HfFeGa (Amm2)
functional: r2SCAN
energy above the ground-state hull: 28 meV per atom
E_coh: 5.00 eV atom⁻¹
electronic DOS g(EF): 0.58 per eV per atom
Sommerfeld constant without mass enhancement: 4.14 mJ/(mol K²)
D_calc: 10.93 g/cm³
formation energy with SOC: -0.385 eV atom⁻¹

Fe7 Ga12 (P-1, #2)
functional: r2SCAN
energy above the ground-state hull: 50 meV per atom
E_coh: 3.57 eV atom⁻¹
electronic DOS g(EF): 0.41 per eV per atom
Sommerfeld constant without mass enhancement: 18.2 mJ/(mol K²)
D_calc: 7.64 g/cm³

O4 Rh1 Sr2 (I41/acd, #142)
functional: r2SCAN
energy above the ground-state hull: 0.0 meV per atom
E_coh: 5.13 eV atom⁻¹
electronic DOS g(EF): 0.37 per eV per atom
Sommerfeld constant without mass enhancement: 6.16 mJ/(mol K²)
D_calc: 5.93 g/cm³
measured: Sommerfeld coefficient 17.71 mJ/(mol K²) (from 1.5 to 7 K, from the heat capacity, on a single crystal)

In3 N2 Y9 (P-3m1, #164)
functional: r2SCAN
energy above the ground-state hull: 41 meV per atom
E_coh: 4.75 eV atom⁻¹
electronic DOS g(EF): 0.63 per eV per atom
Sommerfeld constant without mass enhancement: 21.0 mJ/(mol K²)
D_calc: 5.71 g/cm³